Computed values

Compound; Space group; Case; expt.; Functional; Remark; Result
CrWMoO6; P-31c; -; -; r2SCAN + spin-orbit coupling; -; "orbital moment μ_L of Cr for spins parallel to the c axis -0.017 Bohr magnetons; orbital moment μ_L of W for spins parallel to the c axis -0.035 Bohr magnetons; orbital moment μ_L of Mo for spins parallel to the c axis -0.076 Bohr magnetons; orbital moment μ_L of Cr with magnetisation parallel to [1 −1 0] -0.025 Bohr magnetons; orbital moment μ_L of Mo with magnetisation parallel to [1 −1 0] -0.073 Bohr magnetons"
FePd2Cu; P4/mmm; -1.5% uniaxial strain along [001]; -; MACE-MPA-0 (machine-learned potential); -; lowest q = 0 optical phonon frequency ν_opt (minus sign if imaginary) 105.5 cm-1
Bi2GeTe4; R-3m; -; -; r2SCAN+rVV10; -; "mean on-site interatomic force constant (IFC) for Bi 73 N/m; mean on-site interatomic force constant (IFC) for Ge 36 N/m; mean on-site interatomic force constant (IFC) for Te 68 N/m"
Y4Ir3; R-3m; -; -; r²SCAN; -; distance between the nearest yttrium and iridium atoms 2.93 Å
Ti2I3Br; Pmn21; -; -; r2SCAN+U+rVV10; -; "number of 3d electrons per titanium atom in filled states 2.7; barycentre of the filled part of the Ti 3d band referenced to the valence band edge E_v -1.06 eV; number of 5p electrons per iodine atom in filled states 5.4; barycentre of the filled part of the I 5p band referenced to the valence band edge E_v -2.95 eV; number of 4p electrons per bromine atom in filled states 5.5; barycentre of the filled part of the Br 4p band referenced to the valence band edge E_v -3.78 eV"
C8H14N4OS; P-1; -; -; r2SCAN+rVV10; -; "modulus of rigidity 6.5 GPa; modulus of elasticity in tension 16.5 GPa; Poisson's coefficient ν 0.27; crystal density 1.42 g cm⁻³; B 11.5 GPa; universal anisotropic index 0.87"
Cs2HgPdCl6; I4/mmm; -; -; r2SCAN+rVV10; -; "second-order elastic constant C11 38.0 GPa; second-order elastic constant C12 20.8 GPa; second-order elastic constant C13 10.1 GPa; second-order elastic constant C33 43.6 GPa; second-order elastic constant C44 7.8 GPa; second-order elastic constant C66 21.7 GPa"
zinc-blende GaN; -; uniaxial strain ∥ [111]: -1.5%; unstrained GaN (zincblende, F-43m): band gap = 3.3 eV (0 K, direct); HSE; -; calculated E_gap 2.99 eV
galena (PbS); -; -; a = 5.936 Å (galena), density = 7500 kg/m³, or 7.5 g/cm³ (cubic, 299 K); r²SCAN; -; "lattice parameter along the a axis 5.975 Å; crystal density 7.452 g cm⁻³; average nearest-neighbor distance 2.987 Å; Pb–neighbour distance averaged over the 6 closest atoms 2.987 Å"
K2MnGeTe4; I-42m; -; -; r2SCAN+rVV10; -; "ab-plane hole mass 1.4 m_e; hole eff. mass (c direction) 1.3 m_e"
CoTi2O2(PO4)2; P21/c; -; -; r2SCAN+U; -; "Pugh ratio (K/G) 1.84; longitudinal wave speed c_L 7.09 km s⁻¹; shear sound velocity 3.98 km s⁻¹; v_m 4.43 km s⁻¹; Debye temperature 583 K; minimal lattice thermal conductivity (k_min) 1.6 W/(m·K)"
HfTi2NiPd3As4; Pm; -; -; r²SCAN; -; "size of the Ni NMR quadrupolar coupling C_Q 7.14 MHz; max. NQR freq. (Ni) 3.97 MHz"
La3CoBi; R-3m; Al at the Co position, substituted fraction x = 1/7; -; optPBE-vdW; doubtful: it includes the strain energy of another functional's geometry; energy of substitution 2.34 eV
Zr5Ru4Pt; P4/mmm; -; -; r²SCAN; metallic, and in good metals electrons carry most of the heat; "Pugh ratio (K/G) 3.32; longitudinal wave speed c_L 5.14 km s⁻¹; shear sound velocity 2.38 km s⁻¹; v_m 2.68 km s⁻¹; Debye temperature 307 K; minimal lattice thermal conductivity (k_min) 0.81 W/(m·K)"
TaGa2; Cmmm; -; -; r2SCAN, from the optical spectrum; -; Drude plasma energy ħω_p 4.40 eV
Ba3Am2O7; I4/mmm; -; -; r²SCAN; -; Am-projected spin moment magnitude from a calculation with spin-orbit coupling 4.45 Bohr magnetons
CoNi3Si8; Pm-3m; -; -; r²SCAN; -; "N_3d(E_F) of Co in states/(eV·Co atom) 0.11; N_3d(E_F) of Ni in states/(eV·Ni atom) 0.13; N_3p(E_F) of Si in states/(eV·Si atom) 0.086"
Li2HfO3; C2/c; O vacancy, Wyck. 8f, x/a = 0.23, y/b = 0.42, z/c = 0.51; -; r2SCAN with HSE06 band edges; -; ε(2-/-) − E_v 5.92 eV
MgTiRhGa; F-43m; -; -; optB88-vdW; -; calculated min. direct gap 1.232 eV
Ba2Se3S; P1; -; -; r2SCAN + spin-orbit coupling; The undoped crystal's own electrons and holes change the coefficient by 10 μV/K or more up to 10¹⁹ per cm³ at 900 K, and the second set's often at heavier doping and lower temperature too. Those values, of which some even have their sign reversed, hang on the gap, and on giving electrons and holes the same relaxation time. r2SCAN usually makes a gap too narrow. HSE06 gives these bands a gap of 1.67 eV; "intrinsic Seebeck coefficient along the direction of highest electrical conductivity at 600 K -854 μV K⁻¹; intrinsic Seebeck coefficient along the direction of highest electrical conductivity at 900 K -610 μV K⁻¹; intrinsic Seebeck coefficient along the second most conductive axis at 600 K 451 μV K⁻¹; intrinsic Seebeck coefficient along the second most conductive axis at 900 K -50 μV K⁻¹; thermopower S at 600 K (undoped, direction of third-highest electrical conductivity) 196 μV K⁻¹; thermopower S at 900 K (undoped, direction of third-highest electrical conductivity) 247 μV K⁻¹"
InN(11-20)/Ba3MgNb2O9(10-12) stack; -; -; -; r2SCAN+rVV10; -; "interfacial work of separation 1.16 J/m²; shortest distance across the interface 2.07 Å; dipole-induced potential shift at the interface 0.603 eV"
Sc2PtGe; Fm-3m; -; -; r²SCAN; -; enthalpy of formation -0.98 eV/atom
BaLu2O4; Fd-3m; -; -; r²SCAN; -; "position of the strongest infrared absorption band 259 cm-1; intensity of the strongest IR band 3319 km/mol; summed IR intensity ΣI_IR 5194 km/mol; highest polar LO phonon frequency 541 cm-1"
Na2Al2SnO6; P-31m; -; -; r²SCAN; -; energy separation between the two highest valence bands 0.00 eV
HfZrCr2Mo2; Imm2; -; -; AM05; -; N(E) within ~0.4 eV of E_F 0.722 states/eV per atom
Ga4SnSe7; Pc; -; band gap = 2.55 eV; HSEsol; -; calculated E_gap 2.52 eV
Ti3Fe4P4; Immm; -; -; r²SCAN; -; DOS(E_F) 0.57 per eV per atom
HfPdZn4; P6/mmm; -; -; GGA-PBEsol; -; V/N 14.9 A^3/atom
Ta2Os; P-3m1; -; -; HSE; -; "N(E) within ~0.2 eV of E_F 0.267 states/eV per atom; VRH shear modulus G 148.2 GPa; modulus of elasticity (Hill average) 378.5 GPa; elastic stiffness constant C11 470.6 GPa; elastic stiffness constant C12 175.5 GPa; elastic stiffness constant C13 198.7 GPa"
Ti8O13; R-3; start: r²SCAN; -; GW (G0W0 from r2SCAN); -; calculated E_gap 0.49 eV
C8H6Se2; P21/c; at 4 GPa; -; r2SCAN+D3(BJ); -; V/N 10.0 A^3/atom
SrSn(010)/Sc2O2S(0001) stack; -; -; -; r2SCAN+rVV10; this method failed a lab check: work of separation; interfacial work of separation 0.60 J/m²